Computed values

1. MgHfBi (space group #129): DFT (PBEsol) lowest Γ-point phonon frequency excluding acoustic modes (imaginary reported as negative) 65.51 cm-1
2. cubic Laves phase NbCr$_2$: HSE06 hybrid DFT lowest Γ-point phonon frequency excluding acoustic modes (imaginary reported as negative) 195.5 cm-1
3. Cu3Au-type VIr$_3$, +3% uniaxial strain along [001]: r2SCAN meta-GGA lowest Γ-point phonon frequency excluding acoustic modes (imaginary reported as negative) 91.42 cm-1
4. Pt$_4$Hg (space group #166): r2SCAN meta-GGA lowest Γ-point phonon frequency excluding acoustic modes (imaginary reported as negative) 35.34 cm-1
5. Au$_2$SnSTe$_2$ (space group #156), on the lattice of In2SnSTe2: r2SCAN meta-GGA (remark: doubtful: this method may have relaxed the cell to another structure than the given one) lowest Γ-point phonon frequency excluding acoustic modes (imaginary reported as negative) -30.70 cm-1
6. Ag$_2$TiCl$_6$ (space group #148): PET-MAD-S 1.6 (machine-learned potential) lowest Γ-point phonon frequency excluding acoustic modes (imaginary reported as negative) 42.92 cm-1
7. PtCoSi (space group #216): HSEsol lowest Γ-point phonon frequency excluding acoustic modes (imaginary reported as negative) 257.6 cm-1
8. Ga$_4$AlP$_2$As$_3$ (space group #160), +3% biaxial strain in the (0001) plane: HSE06 hybrid DFT lowest Γ-point phonon frequency excluding acoustic modes (imaginary reported as negative) 49.41 cm-1
9. InPb (space group #123): DFT (PBEsol) lowest Γ-point phonon frequency excluding acoustic modes (imaginary reported as negative) 54.05 cm-1
10. Ruddlesden–Popper Sr3Ti2O7 (space group I4/mmm), +1.5% shear strain between [100] and [001]: DFT (PBEsol) lowest Γ-point phonon frequency excluding acoustic modes (imaginary reported as negative) 82.71 cm-1, one-third of the trace of the high-frequency dielectric tensor 5.439, n$_∞$ (orientational average) 2.332 [measured: unstrained Sr3Ti2O7 (I4/mmm): electronic permittivity 4.7 (powder, infrared reflectivity fit)]
11. ScPdCuGe$_2$ (space group #119), -3.6% biaxial strain in the (001) plane, other dimensions held: SevenNet-l3i5 (machine-learned potential) lowest Γ-point phonon frequency excluding acoustic modes (imaginary reported as negative) 77.37 cm-1
12. hexagonal CdTe: PET-OMat-S (machine-learned potential) lowest Γ-point phonon frequency excluding acoustic modes (imaginary reported as negative) 28.49 cm-1